DFT results

N-type carriers in HgGa₄As₄S [R3m] was studied in HSE06+SOC, where its (PF/τ)_max (300 K) equals 1.0 ×10¹⁰ W/(m K² s), its (PF/τ)_max (600 K) equals 2.7 ×10¹⁰ W/(m K² s) and its (PF/τ)_max (900 K) equals 6.5 ×10¹⁰ W/(m K² s).

Within r2SCAN+U and HSE06, MnCr(PO₄)₂ [P2₁/m] is found to have a high-frequency dielectric constant of 3.53, an ionic dielectric constant of 4.33, a refractive index of 1.88, a birefringence of 0.147, a reflectance in the transparent region below the gap of 0.093 and an optical polarizability of 14.4 Å³ per formula unit.

Within r2SCAN, ordered Ag₂GaBSe₃.₈₇₅S₀.₁₂₅ (100) [P1] is found to have a surface energy γ of 0.28 J m-2.

the orthorhombic TiSi(210)/cubic SnTe(100) interface was studied in r2SCAN+rVV10, where its minimum interfacial distance equals 2.71 Å and its interface dipole barrier equals 0.29 eV.

As measured, Mo3Si (Pm-3n) has a formation enthalpy of -116.4 kJ/mol (298 K, Knudsen effusion). Within r2SCAN0, Cr3Si-type trimolybdenum silicide is found to have a formation energy from the elements of -0.35 eV/atom.

Within r2SCAN+rVV10 shifted to the HSE06 gap, C12H8MnN4S2 [C2/c] is found to have a principal refractive index at 589 nm (axis inclined 42° to c) of 1.70, a refractive index at 589 nm for light polarized along b of 1.95 and an index of refraction at 589 nm along a principal axis tilted 41° from a of 2.11.

KTl₂RhBr₆ [P2₁/c] was studied in r2SCAN+rVV10, where its centroid of the occupied Rh 4d PDOS (E_VBM = 0) equals -2.18 eV, its number of 4p electrons per bromine atom in filled states equals 5.3 and its centroid of the occupied Br 4p PDOS (E_VBM = 0) equals -2.26 eV.

Within r2SCAN, PuClF₂ [Cmcm] is found to have an absolute value of the spin moment μS at the Pu site (SOC included) of 4.35 μ_B and a net μ_spin (SOC) of 4.86 μB per formula unit.

When unstrained AlAs (cubic, F-43m) is measured, the smallest direct gap is 2.95 eV. Within HSE06, zinc-blende aluminum arsenide (+1% biaxial strain in the (111) plane) is found to have a computed lowest direct band-gap energy E_dir of 2.667 eV.

The (110) surface plane of BaTa₂O₆ (barium metatantalate) [Pbam] (top layer half a layer of Ba, then O) was studied in r2SCAN, where its outward displacement of the outermost Ba atoms relative to the slab centre equals -0.40 Å.

The V(S) defect in ordered Sb₂Se₁.₅S₁.₅ [Pmc2₁] (site 2b at 0.5 0.45 0.27) was studied in DD-RSH-CAM (remark: further charges may be stable), where its transition level ε(+2/0) measured from the VBM equals 1.06 eV and its transition level ε(+2/0) measured down from the CBM equals 0.38 eV.

ordered PtS₀.₅Se₀.₅ [P4̄m2] (-2% uniaxial strain along [110]) was studied in SG4, where its lowest zone-center optical phonon frequency (negative if imaginary) equals 95.72 cm⁻¹.

Y₂IrCu [Fm3̄m] was studied in r2SCAN, where its number of 4d electrons per yttrium atom in filled states equals 2.2, its barycentre of the filled part of the Y 4d band referenced to the Fermi energy equals -2.50 eV, its number of 5d electrons per iridium atom in filled states equals 8.1, its barycentre of the filled part of the Ir 5d band referenced to the Fermi energy equals -2.56 eV, its number of 3d electrons per copper atom in filled states equals 9.7 and its barycentre of the filled part of the Cu 3d band referenced to the Fermi energy equals -3.14 eV.

Within PBEsol, SrAgTeBr [P4/nmm] is found to have a hole effective mass mh* harmonically averaged over directions of 0.604 m_0.

Within r2SCAN, AuIr5S8 [F-43m] is found to have a normalized volume derivative of the magnetic moment, (V/M)(dM/dV) of 0.13 and a bulk modulus of elasticity of 141 GPa.

Within r2SCAN, SrNi₆Sn₆ [Immm] is found to have a resistivity–mean free path product along the worst axis of 24.5 ×10⁻¹⁶ Ω m².

TaTiB₄ [Pmma] (2 + 2 superlattice) was studied in PBEsol, where its computed bandgap equals 0.00 eV.

Im-3m Nb(110) on P31c Si3N4(10-10) was studied in r2SCAN+rVV10, where its minimum interfacial distance equals 2.15 Å and its interface dipole barrier equals -1.16 eV.

Within r2SCAN, HfGa₃ [Pm3̄m] is found to have a Hf 5d projected DOS at the Fermi level (states/eV per Hf atom) of 0.42, a Ga 4s projected DOS at the Fermi level (states/eV per Ga atom) of 0.099 and a Ga 4p projected DOS at the Fermi level (states/eV per Ga atom) of 0.18.

Within a dielectric-dependent hybrid+SOC, NaTa0.5Sb0.5O3/PbTiO3 on GdScO3(001) is found to have a valence band offset ΔEv (positive if lower in PbTiO₃) of -1.57 eV, a computed Eg(NaTa₀.₅Sb₀.₅O₃) of 4.88 eV and a computed Eg(PbTiO₃) of 2.42 eV.

Within r2SCAN, KNaPrNbO₅ [P4/nmm] (at 300 K) is found to have a cubic anharmonicity of the forces at classical thermal amplitudes as a percentage of the harmonic term of 16, a percentage of the inverse lifetime of heat-carrying phonons due to four-phonon collisions of 11 and a wave-like tunneling share of κL in percent of 12.

Within r2SCAN with HSE06 band edges, the F(O) defect in Ca₂PtSnO₆ [P2₁/c] (site 4e at 0.14 0.2 0.45, in the growth that favours it most) (remark: further charges may be stable) is found to have a formation energy (charge +1, Fermi level at VBM) of 0.09 eV and a formation energy (charge 0, Fermi level at VBM) of 2.03 eV.

Within r2SCAN, 4H-germanium is found to have a sum of the elastic compliance constants s11 and s12 at 0 K of 5.62 1/TPa, a 0 K compliance matrix element S13 of -0.80 1/TPa and a 0 K compliance matrix element S33 of 6.33 1/TPa.

Within r2SCAN+rVV10 shifted to the HSE06 gap, LaBi₅O₉ [Cm] is found to have a computed offset of the absorption onset above the band gap of 0.27 eV, a direct-transition absorption onset at α = 10 × 10⁴ cm⁻¹ of 3.66 eV, a coefficient of direct absorption for 589 nm light of 0.00 per μm and an ideal solar cell efficiency for a 0.5 μm thick absorber with direct absorption only of 13.2 %.

1T-Sc2CCl2 [P-3m1] was studied in r2SCAN+rVV10, where its formation energy from the elements equals -1.88 eV/atom.

ZrCuSn [P6₃/mmc] was studied in r2SCAN, where its free-carrier plasma energy without interband screening equals 3.29 eV, its lowest of the three principal unscreened plasma energies equals 2.22 eV, its lowest plasmon energy equals 15.32 eV, its opaque-surface solar absorptance α_sol equals 49 %, its T_lum (film thickness 10 nm) equals 27 % and its width of the energy range where the principal components of Re ε differ in sign equals 0.00 eV.

MgRhCuAu [Pmmm] was studied in r2SCAN, where its colour parameter L* equals 79, its a* equals 2, its b* value equals 3 and its chroma C* equals 4.

Zn2NI [Pnma] was studied in r2SCAN shifted to the HSE06 gap, where its long-wavelength index of refraction equals 2.37, its high-frequency dielectric constant equals 5.61, its index of refraction n for 589 nm light equals 2.49, its zero-frequency electronic birefringence Δn(0) equals 0.062, its birefringence at a wavelength of 589 nm equals 0.065 and its Abbe value equals 15.

CaZr(BO₃)₂ (calcium zirconium borate) [R3̄] (wavelength: 589) was studied in HSE06 with independent particles, where its α at 589 nm based on the HSE06 electronic structure equals 0 per μm, its electronic contribution to the relative permittivity from HSE06 bands at the independent-particle level equals 3.04 and its Abbe number νd calculated with HSE06 bands equals 53.9.

Measurements on CdCO3 (R-3c) find a density of 4.96 g/cm³ (otavite, calcite type, specific gravity). calcite-type cadmium carbonate was studied in r2SCAN, where its theoretical density equals 4.98 g/cm3, its energy above the convex hull of competing phases equals -186 meV per atom and its cohesive energy Ec equals 4.95 eV/atom.

Within HSE06+SOC, the MgS–ZnSTe (31.25% Te) heterointerface grown on GaAs(001) is found to have a computed Eg(MgS) of 4.534 eV.

MoSiC₂ [P4̄m2] was studied in AM05, where its DOS near EF (about ±0.2 eV) equals 0.664 states/eV per atom and its avg. Fermi velocity vF equals 3.973 10⁵ m/s.